r²SCAN run on NaRbSiO3 [P21, monoclinic] finished: volume = 15 Å³ per atom
PBE run on AlPt2Nd [R-3m, rhombohedral] finished: volume = 19 Å³ per atom
r²SCAN run on tantalum trialuminide (TaAl3) [P4/mmm, tetragonal] finished: volume = 16 Å³ per atom [observed: TaAl3 (I4/mmm): volume 15.75 Å³/atom (293 K, diffraction)]
r2SCAN+rVV10 run on LaTlP2Se6 [P21/c, monoclinic] finished: volume = 27 Å³ per atom
PET-MAD-S 1.6 (machine-learned potential) run on Ge2BiSbTe5 [P1, triclinic] finished: volume = 33 Å³ per atom
r²SCAN run on GST (Ge2Sb2Te5) [P3m1, trigonal] finished: volume = 31 Å³ per atom
r²SCAN run on KNaPb2O3 [P213] finished: volume = 19 Å³ per atom
r²SCAN run on NiPdH2 [Fdd2] finished: volume = 8 Å³ per atom
r²SCAN run on Zn4NaP3 [R-3m, rhombohedral] finished: volume = 18 Å³ per atom
r²SCAN run on Ir2YCa6 [C2/c, monoclinic] finished: volume = 31 Å³ per atom
r²SCAN run on Ca6Y2NiPt [Amm2] finished: volume = 34 Å³ per atom
MACE-MPA-0 (machine-learned potential) run on SiGe [Ama2, orthorhombic], -2% uniaxial strain parallel to [010] finished: volume = 22 Å³ per atom